| Compound | Space group | Method | Pressure derivative of the highest mode frequency [cm-1/GPa] | γi of the highest-frequency mode | Lowest mode Grüneisen parameter γi, excluding modes below 50 cm-1 | Bulk modulus B [GPa] | measured |
|---|---|---|---|---|---|---|---|
| hafnium silicide Hf5Si3 | P6_3/mcm | r²SCAN | 3.8 | 1.47 | 0.3 | 147 | - |
| tungsten cobalt phosphide WCoP2 | P6_3/mmc | r²SCAN | 2.5 | 1.43 | 1.36 | 228 | - |
| orthorhombic-I HfO2 | Pbca | r²SCAN | 3.8 | 1.15 | 0.15 | 240 | bulk modulus 220 GPa (at room temperature, by x-ray diffraction under pressure) |
| luzonite-type InGa3N4 | - | r²SCAN | 4.4 | 1.17 | 0.0 | 179 | - |